- Ta3I7 (Cmce, 80 atoms per cell, diffraction): cell volume V (measured) 2726 Å³
- CuInSe2 (chalcopyrite, I-42d, 16 atoms per cell, single crystal, Cu:In:Se = 24.4:23.7:51.9): cell volume V (measured) 386.4 Å³
- SmMnSbO (ZrCuSiAs type, tetragonal, P4/nmm, Z = 2, 300 K, X-ray diffraction): cell volume V (measured) 160.8 Å³
- UBrO2 (Cmcm, 16 atoms per cell, diffraction): cell volume V (measured) 330.1 Å³